| Crystal | Symmetry | System | experimental value | Functional | Remark | Result |
|---|---|---|---|---|---|---|
| CsAsSe2 | Pbca | Ni substituting for As (Ni_As) | - | r²SCAN+rVV10 with HSE06 band edges | - | emission bandwidth at room temperature for electron capture by a center of charge 0 0.31 eV |
| CsAmW2O8 | C2/c | - | - | r²SCAN | - | local magnetic moment on Am 5.43 μ_B |
| LaCu4Au | F-43m | - | - | r²SCAN | - | unscreened Drude plasma frequency ħω_p 3.61 eV; lowest plasmon frequency 11.21 eV; total solar absorptance of an opaque surface 41 %; T_lum (film thickness 10 nm) 18 %; mean interband ε″ (800–2500 nm) 31 |
| Ac3Be2CrO8 | P-3m1 | - | - | r²SCAN+U | - | Cr-projected spin moment magnitude from a calculation with spin-orbit coupling 2.40 μ_B |
| La2SiO5 | P21/c | Dy on La's site, site 4e at 0.01 0.12 0.23, in the growth that favours it most | - | r²SCAN with HSE06 band edges | further charges may be stable | midgap formation energy 0.21 eV |
| VPt2S6 | R-3 | spins antiparallel between neighbouring (10-10) planes | - | LDA | - | max. atomic spin moment ms 1.065 μ_B |
| SnPdTe3Se | P3m1 | biaxially strained by +1.5% in the (0001) plane, cell otherwise fixed | - | OFR2 | - | density of states N(E) averaged over approximately EF ± 0.2 eV 0.429 states/eV per atom |
| Ti7SiN8 | Fm-3m | - | - | r²SCAN | - | maximum phonon wavenumber 656 cm⁻¹; centroid of the phonon DOS 399 cm⁻¹; TD derived from the average phonon frequency 765 K; width of the largest phonon bandgap 62 cm⁻¹; energy of zero-point lattice vibrations 74.2 meV per atom; cV(298 K) 0.612 J/g·K |
| Rb2YBiSe4 | P2/m | - | - | HSE06 | - | theoretical band gap Eg 2.42 eV |
| Y4Al2O9 | P21/c | Mg on Y's site, site 4e at 0.34 0.13 0.94 | - | r²SCAN with HSE06 band edges | further charges may be stable | zero-phonon line (ZPL) for electron capture at q = 0 4.51 eV; relaxation energy for electron capture in charge state 0 1.31 eV; mean phonon energy of the q → q − 1 electron-capture transition with q = 0 59 meV; lower-bound estimate of the Huang–Rhys parameter S for electron trapping in charge state 0 22.2; classical barrier for nonradiative electron capture in the 0 charge state 1.95 eV; emission maximum assuming radiative electron capture by a center of charge 0 3.20 eV |
| BaGaNbO5 | C2/c | - | - | r²SCAN | elastically unstable | stiffness coefficient c44 -2.3 GPa; stiffness coefficient c55 86.8 GPa; stiffness coefficient c66 52.5 GPa; stiffness coefficient c15 64.0 GPa; stiffness coefficient c25 14.5 GPa; stiffness coefficient c35 -18.8 GPa |
| Fm-3m SrO(100) on R-3m RbNdO2(0001) | - | - | - | r²SCAN+rVV10 | - | separation work 0.201 J/m²; shortest nearest-neighbor distance across the interface 3.14 Å; interface dipole potential -0.0416 eV |
| SnB12H12 | C2/c | - | - | r²SCAN shifted to the HSE06 gap | - | absorption threshold for vertical transitions at α = 1 μm⁻¹ 4.31 eV; theoretical absorption onset relative to the band gap 0.00 eV; absorption threshold for vertical transitions at α = 10 μm⁻¹ 4.78 eV; 589 nm absorption coefficient due to k-conserving transitions 0.00 per μm; theoretical maximum power conversion efficiency of a 0.5 μm thick solar cell from direct absorption 0.0 % |
| Lu | P63/mmc | - | volume 29.69 Å³/atom (diffraction) | MS2 | - | mean atomic volume 28.0 Å³ per atom |
| Pt2TiO6 | Pnn2 | (310) surface | - | r²SCAN | - | surface energy 1.41 J/m² |
| Y2RuGa | P4/mmm | - | - | r²SCAN | - | DOS at EF 0.43 per eV per atom |
| Sc5Al2As | I4/mcm | - | - | r²SCAN | - | real permittivity ε′ at 633 nm -2.7; Im(ε) at 633 nm 16 |
| film of NbSi2(0001) (P6222) on Pb(100) (Fm-3m) | - | - | - | r²SCAN+rVV10 | - | separation work 1.79 J/m²; shortest nearest-neighbor distance across the interface 2.75 Å; contact potential 0.395 eV |
| CuAlAsO | P4/nmm | - | - | r²SCAN | - | position of the reflectivity dip 620 nm; R_min at the reflectivity dip 48 % |
| MnNbO4 | C2/m | - | - | r²SCAN+U | - | main component Vzz of the EFG tensor at Mn -4.61 ×10²¹ V/m²; asymmetry parameter η of the Mn EFG tensor 0.13; Mn quadrupolar coupling constant CQ (absolute value) 36.8 MHz; highest Mn NQR frequency 11.0 MHz; main component Vzz of the EFG tensor at Nb -2.18 ×10²¹ V/m²; asymmetry parameter η of the Nb EFG tensor 0.03 |
| SrIr2Sn2 | I4/mmm | - | - | r²SCAN | - | electronic density of states N(EF) with SO coupling 0.65 per eV per atom |
| RaBe2P2 | I4/mmm | (100) face, film 11.3 angstroms in thickness | - | r²SCAN+D3(BJ)-ATM | - | E_vac − E_VBM 3.94 eV |
| Y4NbN5 | I4 | - | - | r²SCAN | - | resistivity–mean free path product along the worst axis 18.4 ×10⁻¹⁶ Ω m² |
| RhAgNiAl5 | P3m1 | at 2 gigapascals | - | HSE12s | - | theoretical band gap Eg 0.00 eV |
| Y3IrTe2 | Immm | - | - | r²SCAN+rVV10 | - | bulk modulus K 70 GPa |
| TcPt3O6 | Cmmm | +3% isotropic strain within the (010) plane | - | PBEsol+DMFT | - | theoretical band gap Eg 0.00 eV |
| Sr3NiCu3 | C2/m | - | - | r²SCAN | - | density 4.84 g/cc; energy of cohesion 3.11 eV/atom; electronic DOS g(EF) 0.557 per eV per atom |
| Cd2SeTe | P4/nmm | +3% uniaxial deformation along [100], cell otherwise fixed | - | PBEsol | - | density of states N(E) averaged over approximately EF ± 0.2 eV 0.359 states/eV per atom; energy difference ΔE with respect to the unstrained lattice 5.680 meV per atom; uniaxial normal stress (compression negative) 2.475 GPa |
| C-type scandium oxide | - | Mg–vacancy complex (Mg_Sc–v_O) | - | r²SCAN | - | minimum energy found with respect to the nearest pair for charge +1 and defect–defect distance 4.65 Å 0.62 eV; minimum energy found with respect to the nearest pair for charge +1 and defect–defect distance 4.8 Å 0.43 eV |
| C13H11NO3S | P-1 | - | - | r²SCAN+rVV10 | - | occupation n_2p per N atom 1.9; VBM-referenced center of mass of the occupied N 2p partial DOS -8.23 eV; occupation n_3p per S atom 3.8; VBM-referenced center of mass of the occupied S 3p partial DOS -2.84 eV |
| Sc4Te5Se | C2/m | - | - | r²SCAN | - | bulk modulus K 39 GPa |
| Ba2RuAuN | P4/mmm | - | - | r²SCAN+rVV10 | metallic, and in good metals electrons carry most of the heat | B/G ratio 2.21; compressional wave velocity 3.76 km s⁻¹; sound velocity vT (shear mode) 2.00 km s⁻¹; average sound speed v_avg 2.23 km s⁻¹; TD 229 K; minimum lattice contribution to the thermal conductivity 0.51 W/(m K) |